compound, symmetry, case, lab value, functional, remark, surface semilocal ionisation energy [eV], surface semilocal electron affinity [eV]
CsYHgS3, Cmcm, (130) surface, -, r²SCAN+rVV10, -, 5.15, 2.67
chalcopyrite zinc tin phosphide(110) surface, "I-42d, No. 122", -, "ZnSnP2 (I-42d): surface ionisation energy = 5.2 eV; ZnSnP2 (chalcopyrite, I-42d): surface electron affinity = 4.25 eV", r²SCAN+rVV10, about 0.4 eV less on a face of like energy, 5.36, 4.08
CsYTiNbO6F(100) surface, "P21, No. 4", -, -, DFT (r2SCAN), -, 7.20, 3.54